DFT results

ZnMoO2Br4 (C2)
functional: r²SCAN+D4, averaged at 300 K
average effective mass of holes: 1.87 m₀

FeOCl-type ZrNI
functional: r²SCAN, averaged at 300 K
average effective mass of holes: 0.45 m₀

BiMg2InO6 (R3, rhombohedral)
functional: a calculation of effective masses (r²SCAN on HSE06's structure, without spin-orbit coupling)
average effective mass of holes: 3.68 m₀
m*_DOS,e: 0.35 m₀
smallest principal value of the conduction-band effective mass tensor: 0.36 m₀
effective electron mass mn* in the direction of largest mass: 0.36 m₀
CB to CB+1 separation ΔE at the CBM k-point: 4.21 eV
density of states effective mass of holes mdh: 13.52 m₀

KScO2 (R-3m)
functional: a calculation of effective masses (r²SCAN on HSE06's structure, without spin-orbit coupling)
average effective mass of holes: 1.65 m₀
m*_DOS,e: 1.86 m₀
smallest principal value of the conduction-band effective mass tensor: 0.81 m₀
effective electron mass mn* in the direction of largest mass: 0.88 m₀
CB to CB+1 separation ΔE at the CBM k-point: 2.17 eV
density of states effective mass of holes mdh: 3.54 m₀

In2SeS (R3m)
functional: r²SCAN+rVV10, averaged at 300 K
average effective mass of holes: 0.38 m₀

SrMnZnAs2 (P3m1, trigonal)
functional: r²SCAN, averaged at 300 K
average effective mass of holes: 0.34 m₀

HgZn3Se4 (Pmm2, orthorhombic)
functional: a calculation of effective masses (r²SCAN on HSE06's structure, without spin-orbit coupling)
average effective mass of holes: 0.59 m₀
m*_DOS,e: 0.09 m₀
smallest principal value of the conduction-band effective mass tensor: 0.09 m₀
effective electron mass mn* in the direction of largest mass: 0.10 m₀
CB to CB+1 separation ΔE at the CBM k-point: 2.16 eV
density of states effective mass of holes mdh: 1.26 m₀

Sr2GaTaO6 (I4/m, tetragonal)
functional: r²SCAN+rVV10, averaged at 300 K
average effective mass of holes: 1.84 m₀

PbTi2O5 (Pmmn, orthorhombic)
functional: r²SCAN, averaged at 300 K
average effective mass of holes: 1.81 m₀

2H delafossite CuCrO2
functional: r²SCAN+U, averaged at 300 K
average effective mass of holes: 3.71 m₀

chalcopyrite ZnSiP2 (I-42d)
functional: a calculation of effective masses (r²SCAN on HSE06+D3's structure, without spin-orbit coupling)
average effective mass of holes: 0.46 m₀
m*_DOS,e: 0.45 m₀
smallest principal value of the conduction-band effective mass tensor: 0.27 m₀
effective electron mass mn* in the direction of largest mass: 1.06 m₀
CB to CB+1 separation ΔE at the CBM k-point: 0.64 eV
density of states effective mass of holes mdh: 0.48 m₀
observed: hole mass = 0.4 m_e, electron mass = 0.11 m_e (300 K, Hall effect)

PbI2 (Pnma, orthorhombic)
functional: r²SCAN+rVV10, averaged at 300 K
average effective mass of holes: 2.14 m₀

NaSn2N3 (Cmc2_1, orthorhombic)
functional: r²SCAN+rVV10, averaged at 300 K
average effective mass of holes: 2.12 m₀

AgI (Cmcm, orthorhombic)
functional: r²SCAN+rVV10, averaged at 300 K
average effective mass of holes: 0.54 m₀

Si2IBr (P3m1)
functional: r²SCAN+rVV10, averaged at 300 K
average effective mass of holes: 1.04 m₀

SnS (P2_1/m, monoclinic)
functional: r²SCAN, averaged at 300 K
average effective mass of holes: 0.20 m₀
observed: SnS (orthorhombic, Pnma): hole mass = 0.95 m_e (density-of-states)

NaSrSb (Pnma, orthorhombic)
functional: r²SCAN+rVV10, averaged at 300 K
average effective mass of holes: 0.68 m₀

orthorhombic TlF (Pbcm, orthorhombic)
functional: r²SCAN, averaged at 300 K
average effective mass of holes: 2.61 m₀

Rb2PtS (Cmcm)
functional: a calculation of effective masses (r²SCAN on HSE06's structure, without spin-orbit coupling)
average effective mass of holes: 1.57 m₀
m*_DOS,e: 1.42 m₀
smallest principal value of the conduction-band effective mass tensor: 0.58 m₀
effective electron mass mn* in the direction of largest mass: 1.34 m₀
CB to CB+1 separation ΔE at the CBM k-point: 0.73 eV
density of states effective mass of holes mdh: 1.98 m₀

cubic CsPbBr3 (Pm-3m, cubic)
functional: r²SCAN+rVV10, averaged at 300 K
average effective mass of holes: 0.17 m₀
observed: CsPbBr3 (Pnma): hole mass = 0.24 m_e (single crystal, angle-resolved photoelectron spectroscopy)

ThPI (Pmmn, orthorhombic)
functional: r²SCAN+D4, averaged at 300 K
average effective mass of holes: 0.49 m₀

BeGa2Se4 (I-42m, tetragonal)
functional: r²SCAN, averaged at 300 K
average effective mass of holes: 0.71 m₀

LuAsO4 (I41/amd)
functional: a calculation of effective masses (r²SCAN on HSE06's structure, without spin-orbit coupling)
average effective mass of holes: 3.40 m₀
m*_DOS,e: 0.43 m₀
smallest principal value of the conduction-band effective mass tensor: 0.40 m₀
effective electron mass mn* in the direction of largest mass: 0.46 m₀
CB to CB+1 separation ΔE at the CBM k-point: 2.22 eV
density of states effective mass of holes mdh: 8.50 m₀

GeIBr (Pmmn, orthorhombic)
functional: r²SCAN+D4, averaged at 300 K
average effective mass of holes: 0.38 m₀